DFT results

According to PET-OMAD-S (machine-learned potential), Ga₂AlP₂Sb (I4̄m2) has a wavenumber of the lowest-lying optical phonon at the Brillouin zone centre (negative if imaginary) of 65.81 cm^-1, an average linear thermal expansion coefficient at room temperature of 3.108 ppm/K, a heat-capacity-weighted average of the mode Grüneisen parameters at room temperature of 0.386, an isobaric heat capacity at room temperature of 134.04 J/(mol K) and an entropy at 298.15 K of 175.86 J/(mol K). According to GGA-PBEsol, xenotime yttrium(III) phosphate (YPO4) (I4₁/amd) has an average linear thermal expansion coefficient at room temperature of 4.630 ppm/K, a linear thermal expansion coefficient perpendicular to the c axis at room temperature of 4.338 ppm/K, a c-axis coefficient of thermal expansion (CTE) at room temperature of 5.215 ppm/K, a heat-capacity-weighted average of the mode Grüneisen parameters at room temperature of 0.847, an isobaric heat capacity at room temperature of 100.62 J/(mol K) and an entropy at 298.15 K of 93.54 J/(mol K). In experiments on it, the linear thermal expansion coefficient is 6.2 10⁻⁶/K (zircon, 293 to 1273 K, dilatometer), the linear thermal expansion coefficient is 5.4 10⁻⁶/K (xenotime, high-temperature XRD), the linear thermal expansion coefficient is 6 10⁻⁶/K (zircon, along c, 293 to 1293 K, high-temperature XRD), the heat capacity is 99.24 J/(mol K) (298.15 K, experimental value quoted from Gavrichev et al. 2010) and the standard entropy is 93.84 J/(mol K) (298.15 K, experimental value quoted from Gavrichev et al. 2010). According to PET-OMAD-S (machine-learned potential), hexagonal close-packed elemental sodium (Na) (remark: doubtful) has an average linear thermal expansion coefficient at room temperature of 50.20 ppm/K, a linear thermal expansion coefficient perpendicular to the c axis at room temperature of 50.42 ppm/K, a c-axis coefficient of thermal expansion (CTE) at room temperature of 49.74 ppm/K, a heat-capacity-weighted average of the mode Grüneisen parameters at room temperature of 1.083, an isobaric heat capacity at room temperature of 25.73 J/(mol K) and an entropy at 298.15 K of 47.47 J/(mol K). In experiments on Na (Im-3m), the linear thermal expansion coefficient is 72 10⁻⁶/K (295 K), the linear thermal expansion coefficient is 71 10⁻⁶/K (298 K, CRC Handbook value), the Grüneisen parameter is 1.3, the heat capacity is 28.3 J/(mol K) (298 K) and the standard entropy is 12.2 cal/(mol K) (298 K, heat capacity integration). In experiments on Na (bcc, Im-3m), the linear thermal expansion coefficient is 71 10⁻⁶/K (293 to 373 K). According to PBEsol, quasi-harmonic to first order, at constant pressure, with the electrons' part, if any, CrP2 (Cmc21) has a heat capacity at constant pressure at 300 K by PBEsol of 61.5 J/(mol K). At the a learned potential, harmonic, on a structure that the potential relaxed and DFT didn't level, Cd₄Ga₃Al₅S₁₆ (I4̄) shows a MLIP ratio of the top to the bottom of the first phonon gap (1 if gapless) of 1.06, a zero-point energy from a machine-learned potential of 46.2 meV per atom and a vibrational entropy at 298 K from a machine-learning potential of 767 J/(mol K). At the PET-MAD, quasi-harmonic to first order, at constant pressure, on a structure that the potential relaxed and DFT didn't level, Hf₆IrAl₂ (P6̄2m) shows a C_p at room temperature (MLIP) of 215.1 J/(mol K). According to PBEsol, harmonic, at constant volume, AuInO₂ (P6₃/mmc) has a vibrational heat capacity at 298 K from PBEsol harmonic phonon calculations of 82.0 J/(mol K). According to PBEsol, quasi-harmonic to first order, at constant pressure, ScSiB (P-6m2) has a heat capacity at constant pressure at 300 K by PBEsol of 57.0 J/(mol K). At the r2SCAN, harmonic, at constant volume level, LiBaAs (P6̄m2) shows a C_v (r2SCAN, harmonic, T = 298 K) of 69.0 J/(mol K). According to a learned potential, quasi-harmonic to first order, at constant pressure, on a structure that the potential relaxed and DFT didn't, MgRuSb (P4/nmm) has a C_p at room temperature (MLIP) of 70.8 J/(mol K). According to DFT-LDA, ordered CaTe₀.₅Se₀.₅ (P4/mmm) has an average linear thermal expansion coefficient at room temperature of 15.30 ppm/K, a heat-capacity-weighted average of the mode Grüneisen parameters at room temperature of 1.566, an isobaric heat capacity at room temperature of 48.84 J/(mol K) and an entropy at 298.15 K of 75.14 J/(mol K). At the GGA-PBEsol level, α-lithium iodate (LiIO3) shows an entropy at 298.15 K of 107.55 J/(mol K). According to r2SCAN+rVV10, harmonic, Fr₂TeAt₆ (Fm3̄m) has a r2SCAN ratio of the top to the bottom of the first phonon gap (1 if gapless) of 1.42, a r2SCAN ZPE of 9.6 meV per atom and a DFT (r2SCAN) vibrational entropy at T = 298 K of 579.6 J/(mol K). At the GGA-PBEsol level, RhCuAl₂ (Fm3̄m) shows a wavenumber of the lowest-lying optical phonon at the Brillouin zone centre (negative if imaginary) of 136.0 cm^-1, an average linear thermal expansion coefficient at room temperature of 12.80 ppm/K, a heat-capacity-weighted average of the mode Grüneisen parameters at room temperature of 2.245, an isobaric heat capacity at room temperature of 94.36 J/(mol K) and an entropy at 298.15 K of 120.00 J/(mol K). According to PET-OMAD-S (machine-learned potential), wulfenite (PbMoO4) (I41/a) has a wavenumber of the lowest-lying optical phonon at the Brillouin zone centre (negative if imaginary) of 63.09 cm^-1, an average linear thermal expansion coefficient at room temperature of 16.31 ppm/K, a heat-capacity-weighted average of the mode Grüneisen parameters at room temperature of 1.512, an isobaric heat capacity at room temperature of 121.50 J/(mol K) and an entropy at 298.15 K of 162.96 J/(mol K). Experiment gives PbMoO4 (I41/a) a linear thermal expansion coefficient of 18.7 10⁻⁶/K (powder, 298 to 1173 K, high-temperature X-ray diffraction), a Grüneisen parameter of 1.393 (298 K, Hill average from single-crystal elastic constants, ultrasonic pulse), a heat capacity of 119 J/(mol K) (298.15 K, adiabatic calorimetry) and a standard entropy of 166 J/(mol K) (tetragonal). According to PBEsol, harmonic, LiMgNi2H6 (Fm-3m) has an edge ratio ν_high/ν_low of the lowest-frequency vibrational band gap calculated with PBEsol (1 if no gap opens) of 2, a ZPE (PBEsol) of 122.2 meV per atom, a vibrational entropy at 298 K (PBEsol) of 134 J/(mol K) and a vibrational heat capacity at 298 K from PBEsol harmonic phonon calculations of 144 J/(mol K).